Compound  Space group  System  measured  Theory  Remark  Result
Al8C3N4  #166  -  -  PBEsol, quasi-harmonic to first order, at constant pressure, with the electrons' part, if any  -  molar heat capacity Cp at 300 K using the PBEsol functional 255 J/(mol K)
NbAuZn  P63/mmc  -  -  PET-MAD, harmonic, on a structure that the potential relaxed and DFT didn't  -  MLIP ratio of the top to the bottom of the first phonon gap (1 if gapless) 1.07; MLIP zero-point energy E_ZPE 24.7 meV per atom; vibrational contribution to the entropy at T = 298 K (ML potential) 116.1 J/(mol K)
Bi4AlB11S24  #1  -  -  a learned potential, harmonic, at constant volume, on a structure that the potential relaxed and DFT didn't  -  constant-volume heat capacity CV at 298 K (MLIP, harmonic approximation) 760 J/(mol K)
SrCdBiH  P-3m1  element: Sr  -  PBEsol, harmonic, at constant volume  -  constant-volume heat capacity at 298 K (PBEsol, harmonic approximation) 84.0 J/(mol K)
B1 HfC  -  -  linear thermal expansion coefficient = 6.59 10⁻⁶/K (fcc), heat capacity = 37.4 J/(mol K) (B1), standard entropy = 41.21 J/(mol K) (298 K)  PET-OMAD-S (machine-learned potential)  -  mean linear thermal expansivity at 300 K 6.679 ×10⁻⁶ K⁻¹; Grüneisen parameter at 300 K 1.751; molar heat capacity at constant pressure and 300 K 38.76 J/(mol K); S(298.15 K) 41.58 J/(mol K)
alpha′-Ag3In  -  at 2.5 GPa  Ag3In (alloy, P63/mmc) at ambient pressure: linear thermal expansion coefficient = 18.63 10⁻⁶/K (343 to 523 K, thermomechanical analysis)  DFT-PBEsol  -  lowest ω_opt(Γ) (< 0 if imaginary) 103.9 cm⁻¹; mean linear thermal expansivity at 300 K 17.24 ×10⁻⁶ K⁻¹; Grüneisen parameter at 300 K 2.596; molar heat capacity at constant pressure and 300 K 102.16 J/(mol K); S(298.15 K) 173.16 J/(mol K)
ZnGa2GeN4  Pmn21  element: Ge  -  r2SCAN+rVV10, harmonic, at constant volume  -  isochoric heat capacity at 298 K from r2SCAN harmonic lattice dynamics 139.2 J/(mol K)
CuSi2P2  I41/amd  -  -  PBEsol, quasi-harmonic to first order, at constant pressure, with the electrons' part, if any  -  molar heat capacity Cp at 300 K using the PBEsol functional 105.5 J/(mol K)
AgPrBr4  #174  temperature: 300  -  PET-OMat, anharmonic (SCPH), at 300 K, on a structure that the potential relaxed and DFT didn't  -  MLIP-based SCPH volume V at T = 300 K 28.76 Å^3/atom; S_vib (300 K, SCPH, MLIP) 294.0 J/(mol K)
K  Im-3m  -  linear thermal expansion coefficient = 83 10⁻⁶/K (295 K), Grüneisen parameter = 1.34 (bcc), heat capacity = 29.58 J/(mol K) (bcc, 298 K), standard entropy = 15.2 cal/(mol K) (298 K, heat capacity integration)  DFT (LDA)  doubtful  mean linear thermal expansivity at 300 K 62.81 ×10⁻⁶ K⁻¹; Grüneisen parameter at 300 K 1.307; molar heat capacity at constant pressure and 300 K 27.17 J/(mol K); S(298.15 K) 60.91 J/(mol K)
Be5Pt  #216  -  -  PET-OMAD-S (machine-learned potential)  -  lowest ω_opt(Γ) (< 0 if imaginary) 272.9 cm⁻¹; mean linear thermal expansivity at 300 K 10.59 ×10⁻⁶ K⁻¹; Grüneisen parameter at 300 K 1.613; molar heat capacity at constant pressure and 300 K 104.34 J/(mol K); S(298.15 K) 86.58 J/(mol K)
Ba2CuO2Cl  #166  -  -  DFT-PBEsol  -  lowest ω_opt(Γ) (< 0 if imaginary) 45.62 cm⁻¹; mean linear thermal expansivity at 300 K 11.84 ×10⁻⁶ K⁻¹; Grüneisen parameter at 300 K 1.114; molar heat capacity at constant pressure and 300 K 135.60 J/(mol K); S(298.15 K) 206.10 J/(mol K)